At the EDIP (force field) level, 2H-SiC in P63mc (-0.75% biaxial strain in the (10-10) plane) shows a strain energy per atom of 1.785 meV/atom and a mean biaxial stress (tension positive) of -3.731 GPa. At the r²SCAN level, high-pressure rhombohedral KClO3 shows a mass density of 2.51 g/cm^3, an energy relative to competing phases of 111 meV/atom and a cohesive energy of 2.93 eV per atom. When KClO3 (P21/m) is measured, the density is 2320 kg/m³ (298 K). At the r2SCAN+rVV10 level, CsRaBaPt in P3m1 shows a largest atom-resolved magnetic moment of 0.08 μ_B, a magnetization of 0.02 T, an abs(P(EF)) of 23 % and an energy by which FM order is favored over the best competing order of 4.3 meV per magnetic atom. At the r²SCAN level, Cs2Sn2O3 in P21 shows a formation energy per atom of -1.5 eV per atom. At the GGA-PBE level, c-BP (+0.75% uniaxial strain parallel to [111]) shows a theoretical band gap of 1.2 eV. In the lab, unstrained BP (F-43m) shows a band gap of 2.0 eV (298 K). At the GGA-PBEsol level, Rh2CaSi2 in I4/mmm, No. 139 shows a cell length a of 4.052 Å, a lattice constant c of 9.958 Å, a mass density of 6.136 g/cm^3 and a mean nearest-neighbor separation of 2.523 Å. In experiments on Rh2CaSi2 (I4/mmm), a = 4.07 Å (powder X-ray diffraction). At the r²SCAN level, γ′-Fe4C shows a formation energy per atom of 0.2 eV per atom. At the DFT-LDA level, RhNiAl2 in P4/mmm shows a formation energy per atom of -0.9 eV per atom. At the r²SCAN level, FeBaF5 in P21, No. 4 shows a mass density of 4.85 g/cm^3, an energy relative to competing phases of -14 meV/atom and a cohesive energy of 4.93 eV per atom. In the lab, FeBaF5 (phase not stated) shows a density of 4.52 g/cm³ (tetragonal, calculated from X-ray cell, X-ray density). According to r²SCAN, MnBaAs2 in Pmm2, No. 25 has a mass density of 5.48 g/cm^3, an energy relative to competing phases of 41 meV/atom, a cohesive energy of 3.70 eV per atom and a Fermi-level density of states of 0.10 per eV per atom. According to GGA-PBEsol, ordered In0.5Sc0.5N in R3m, No. 160 has a theoretical band gap of 1.3 eV. According to GGA-PBE, TiZrSr2O6 in I4/m, No. 87 (external pressure of 6 GPa) has a theoretical band gap of 2.8 eV. According to PBE+D3(BJ), a free-standing 2D crystal of WSSe in R3m, No. 160 (layer count 2) has a cleaving energy of 0.6 J/m^2. According to r²SCAN, GaZnIr in Fdd2, No. 43 has a theoretical band gap of 0.0 eV. According to GGA-PBEsol, BAl3As4 in R3m, No. 160 has a G_Hill of 43.65 GPa, an aggregate Young's modulus Y (VRH) of 110.6 GPa, an elastic constant C11 of 135.8 GPa, an elastic constant C12 of 47.03 GPa and an elastic constant C13 of 43.32 GPa. According to r²SCAN, Ca8Sb4H2O in I4/mmm, No. 139 has a mass density of 3.78 g/cm^3 and a cohesive energy of 3.72 eV per atom. According to time-dependent LDA, NpS3 in P21/m has a main peak position of the TDDFT energy-loss function of 19.7 eV. At the HISS level, Sr2NBr in R-3m shows a theoretical electronic band gap at the HISS level of 3.33 eV and a theoretical HISS minimum direct gap minus fundamental gap of 0.00 eV. At the r2SCAN+SOC level, AlRhWNb in P4mm, No. 99 (remark: doubtful: it includes the strain energy of another functional's geometry) shows a formation energy per atom of -0.3 eV per atom. According to r²SCAN, B2 MgSc in Pm-3m, No. 221 has an electron-phonon resistivity at 300 K of 22 μΩ-cm. According to PBE+D3, the (110) surface of zinc-blende CdTe in F-43m (6.9 Å film) has a surface ionization energy of 5.2 eV. As measured, it has a surface ionisation energy of 5.78 eV ((110) face). At the r²SCAN level, TaNbNi4 in P4/mmm shows a formation energy per atom of -0.3 eV per atom. According to HSE, ZnBiO2Cl in P4mm, No. 99 has a theoretical Eg (direct) of 4.15 eV. At the PET-MAD, harmonic (on a structure that the potential relaxed and DFT didn't) level, ZnBeHf2B in Amm2, No. 38 (element: Zn) shows a lowest zone-center optical phonon frequency (MLIP, imaginary shown as negative) of 125 1/cm, a ML-potential frequency of the top Gamma-point phonon excluding the LO shift of 729 1/cm, a minimum phonon frequency over cell-doubling q-points with a machine-learned interatomic potential (negative values denote imaginary frequencies) of 70 1/cm, a largest imaginary phonon frequency from a machine-learning potential (given as negative, 0 if none) of 0 1/cm, an upper limit of the phonon spectrum predicted by an ML potential of 729 1/cm and an average phonon frequency from a machine-learning interatomic potential of 281 1/cm. At the PBE+U level, CrPdRbF6 in F-43m, No. 216 shows a static k value of 7. According to PET-OMat-S (machine-learned potential), Ir2TaTi in P4/mmm, No. 123 has a B0 of 241 GPa. At the GGA-PBE level, Na5KO3 in P3m1, No. 156 shows a formation energy per atom of -1.1 eV per atom. At the r2SCAN+rVV10 level, PtNa2O2 in Immm, No. 71 shows a B0 of 82 GPa. At the GFN1-xTB (tight binding) level, B4P3N in P-43m, No. 215 (remark: doubtful) shows a me* of 0.93 m0. At the r2SCAN+U level, Fe4Bi3LaO12 in R3c, No. 161 shows a formation energy per atom of -1.9 eV per atom. At the HSE level, Cu3KTe2 in C2/m, No. 12 shows a theoretical Eg (direct) of 1.17 eV. According to GGA-PBEsol, rock-salt NaF in Fm-3m, No. 225 has a cell length a of 4.628 Å, a mass density of 2.813 g/cm^3, a mean nearest-neighbor separation of 2.314 Å, a shortest Na–neighbor distance in the first coordination shell of 2.314 Å and a longest Na bond length in the first coordination shell of 2.314 Å. Measurements on it find a = 4.62 Å (298 K, x-ray diffraction) and a density of 2.79 g/cm³ (cubic, single crystal, 298 K).